Computed values

When NaCuC2 in P4/mmm, #123 is calculated with r²SCAN, the mean Bader basin volume (Na) is 9.8 Å³, the mean Bader basin volume (Cu) is 24.1 Å³ and the mean Bader basin volume (C) is 17.1 Å³.

We ran r²SCAN+rVV10 with HSE06 band edges on the Ca5P3O12F(0001)/BaAgSb(0001) interface and found that its valence offset (film less substrate) is -5.72 eV and its conduction offset (film less substrate) is 1.47 eV.

We ran r²SCAN on HfOSe in P2_13, #198 and found that its bulk over shear modulus is 2.30, its longitudinal sound speed is 4.89 km/s, its transverse sound speed is 2.57 km/s, its mean sound speed is 2.87 km/s, its Debye temperature is 337 K and its minimum lattice thermal conductivity is 0.87 W/(m K).

When Ba3Lu4O9 in R3, #146 (wavelength: 355, thickness: 2000, diameter: 50, bias: 3, gap: HSE06, bands: hse06) is calculated with AMSET (on HSE06's bands), the mobility of electrons in the photodiode is 24.2 cm²/(V s) and the mobility of holes in the photodiode is 2.5 cm²/(V s).

We ran HSE06 on K3TlNp2Se6 in C2/m, #12 and found that its theoretical least direct gap is 1.33 eV.

We ran HSE06 on chalcopyrite ZnSiAs2 (101) (a half layer of As termination above Zn, from the bulk band edges) and found that its surface electron affinity is 3.24 eV.

Experiment gives GeTe (R3m) a shear modulus of 20 GPa (resonant ultrasound spectroscopy at room temperature) and a Young's modulus of 50.9 GPa (resonant ultrasound spectroscopy at room temperature). We ran PBEsol on GeTe in P6_3/mmc, #194 and found that its density of states within about 0.2 eV of the Fermi level is 0.181 states/eV per atom, its mean Fermi velocity is 6.530 10⁵ m/s, its shear modulus (Hill average) is 28.33 GPa, its Young's modulus (Hill average) is 71.99 GPa, its elastic constant C11 is 71.89 GPa and its elastic constant C12 is 32.85 GPa.

We ran r²SCAN on Na2CdSn in P63/mmc and found that its shear modulus is 20.5 GPa, its Young's modulus is 49.2 GPa, its Poisson ratio is 0.20, its density is 4.23 g/cm³, its hydrostatic bulk modulus is 25.4 GPa and its universal anisotropy index is 0.68.